Calculated properties

Q: What does DFT-r2SCAN give for GaGd3O6 (Cmc2_1)?
A: The electron effective mass is 0.58 m_e.

Task: estimate the DFT-r2SCAN result for a (100) slab of GeIn4S4 (Pa-3) (terminated by S over 2 In).
Answer: occupied surface-state level above the bulk VBM 0.22 eV and half the trace of the surface stress tensor (tensile positive) -0.1 N/m

Task: estimate the DFT-r2SCAN result for CuDy2S (Cmcm).
Answer: shear modulus of elasticity 40 GPa and Young modulus 104 GPa

Task: estimate the DFT-r2SCAN result for Ca3Ni8Pd (R-3m).
Answer: Js 0.21 T and Fermi-level spin polarization -50 %

Task: estimate the r²SCAN+rVV10 with HSE06 band edges result for R-3m Sb(0001) on Pnma Sb2S3(100) (remark: this method failed a lab check: a barrier's change between two metals on one substrate).
Answer: Schottky barrier Φn 0.568 eV and Schottky barrier Φp 1.22 eV

Task: estimate the DFT-HSE06 result for K2SnTe3 (Cmce).
Answer: theoretical smallest valence-to-conduction band separation at the same k-point 1.65 eV, theoretical SOC-corrected band gap 1.47 eV and theoretical direct band gap with SOC 1.47 eV

Q: What does DFT-r2SCAN give for CuAu3 (I4/mmm)?
A: The unscreened Drude plasma energy is 7.82 eV, the lowest unscreened intraband plasma energy over electric-field directions is 7.50 eV, the plasmonic figure of merit −ε′/ε″ at 633 nm is 1.4, the total solar absorptance of an opaque surface is 22 %, the visible light transmission (VLT) through a 10 nm film is 46 % and the width of the hyperbolic region is 0.00 eV.

Q: What does DFT-PBEsol give for Cu2O (Pn-3m) (+2% biaxial strain in the (110) plane)?
A: The lowest optical phonon frequency at Γ (imaginary shown as negative) is 63.19 cm-1.

Q: What does DFT-r2SCAN give for ThZn3 (P6_3/mmc)?
A: The shear modulus of elasticity is 27.8 GPa and the Young modulus is 75.7 GPa.

Q: What does DFT-r2SCAN give for CuO4U (P2_1/c)?
A: The electron effective mass is 3.60 m_e.

Q: What does DFT-r2SCAN give for Ag2Sr3 (R-3)?
A: The shear modulus of elasticity is 10.0 GPa, the Young modulus is 26.2 GPa, the lateral contraction ratio ν is 0.31, the density ρ is 4.44 g/cm³, the bulk modulus −V(∂P/∂V) is 22.1 GPa and the A^U is 0.31.

Q: What does optB88-vdW give for HfZr3Hg2 (P4mm)?
A: The DOS within ~0.2 eV of EF is 1.012 states/eV per atom.

Task: estimate the rVV10 result for stibnite (S3Sb2) ((001) plane strained biaxially by +4.5%, remaining dimensions unchanged) (remark: without LO-TO splitting).
Answer: highest optical phonon frequency at Γ 309 cm-1

Task: estimate the HSE12 result for YTaN2O (P4mm) (on the lattice of LaTaN2O).
Answer: theoretical min. direct gap 2.348 eV
Experimentally, unstrained YTaN2O (alloy, Pnma) has a band gap of 2.1 eV (diffuse reflectance).

Q: What does DFT-r2SCAN give for Sc2C (P-31m)?
A: The perceptual lightness L* is 70, the colour parameter a* is 7, the colour coordinate b* is 9 and the C* is 11.

Task: estimate the r²SCAN with spin–orbit coupling result for Ag2CdGeSeTe3 (Cm) (remark: The undoped crystal's own electrons and holes change the coefficient by 10 μV/K or more up to 10¹⁸ per cm³ at 300 K, up to 10¹⁹ at 600 K and up to 10²⁰ at 900 K, and the second set's often at heavier doping and lower temperature too. Those values, of which some even have their sign reversed, hang on the gap, and on giving electrons and holes the same relaxation time. r2SCAN usually makes a gap too narrow. HSE06 gives these bands a gap of 0.50 eV).
Answer: intrinsic Seebeck coefficient along the direction of highest electrical conductivity at 300 K -47 uV/K, intrinsic Seebeck coefficient along the direction of highest electrical conductivity at 600 K -38 uV/K, intrinsic Seebeck coefficient along the direction of highest electrical conductivity at 900 K -18 uV/K, intrinsic thermopower along the second most conductive direction at 300 K -238 uV/K, intrinsic thermopower along the second most conductive direction at 600 K -134 uV/K and intrinsic thermopower along the second most conductive direction at 900 K -167 uV/K

Task: estimate the r²SCAN with HSE06 band edges result for the point defect Li_Ca in Ca2O4Sn (Pbam).
Answer: acceptor level (0/-) above Ev 1.25 eV and acceptor level (0/-) below Ec 3.25 eV

Task: estimate the DFT-r2SCAN result for stannite-type Cu2HgSe4Sn.
Answer: lowest optical phonon frequency at Γ (imaginary shown as negative) 35.97 cm-1

Q: What does DFT-r2SCAN give for the (021) surface of Zr3NiO (Cmcm) (ending in Zr over O)?
A: The work function Φ is 3.27 eV.

Q: What does DFT-r2SCAN give for Al3BaCu (I4mm)?
A: The E_form is -0.24 eV per atom.

Task: estimate the r²SCAN with HSE06 band edges result for the point defect Ca_i in cubic Ca2Ge (in the growth regime where the defect forms most readily) (remark: further charges may be stable).
Answer: formation energy ΔEf with the Fermi level at the center of the bandgap -0.20 eV

Q: What does r²SCAN+rVV10 give for Te9V2 (C2/c)?
A: The net spin moment is 0.00 μB per atom.

Task: estimate the DFT-r2SCAN result for Al6Cu10Ga (P-31m).
Answer: E_form -0.14 eV per atom

Task: estimate the DFT-r2SCAN result for BaCu2O4 (I4_1/a).
Answer: average volume per atom 13.3 Å^3/atom

Task: estimate the DFT-HSE06 result for Co2F3O (Imma).
Answer: magnitude of the largest Co magnetic moment within atomic spheres 2.88 μ_B and magnitude of the largest O magnetic moment within atomic spheres 0.34 μ_B

Q: What does r²SCAN with spin–orbit coupling give for AgBiPdSe3 (P2_12_12_1)?
A: The spin-orbit-induced spin splitting in the valence band is 27 meV and the conduction-band spin splitting is 110 meV.

Q: What does DFT-PBEsol give for AgCuGeS4Zn (I-4)?
A: The E_form is -0.43 eV per atom.

Q: What does r²SCAN+rVV10 with HSE06 band edges give for the interface between Cu(001) and HfGeO4(001) (scheelite structure)?
A: The Schottky barrier Φn is 1.72 eV.

Task: estimate the DFT-HSE06 result for the C_Si-P_Si associate in low quartz (O2Si).
Answer: binding energy of the complex (> 0 is attractive) for C_Si^× + P_Si^• → (C_Si–P_Si)^• 0.39 eV

Q: What does r²SCAN+rVV10 give for orthorhombic Mo2C(010) deposited on tetragonal Ag4SiO4(110)?
A: The shortest nearest-neighbor distance across the interface is 2.10 angstrom and the interfacial dipole is 0.33 eV.

Q: What does DFT-r2SCAN give for the crystalline RuZn/amorphous HfO2 interface, with 7 interfacial O atoms per nm² (remark: a learned potential made the glass)?
A: The work function of the metal surface exposed by separating the interface is 5.364 eV and the work of separation W_sep without relaxation is 2.200 J/m².

Task: estimate the HSE06 with spin–orbit coupling result for holes in KYSiS4 (P21).
Answer: thermoelectric power at 900 K and a carrier density of 1e+18 cm⁻³ 775 uV/K, thermoelectric power at 900 K and a carrier density of 1e+19 cm⁻³ 576 uV/K, thermoelectric power at 900 K and a carrier density of 1e+20 cm⁻³ 378 uV/K and thermoelectric power at 900 K and a carrier density of 1e+21 cm⁻³ 184 uV/K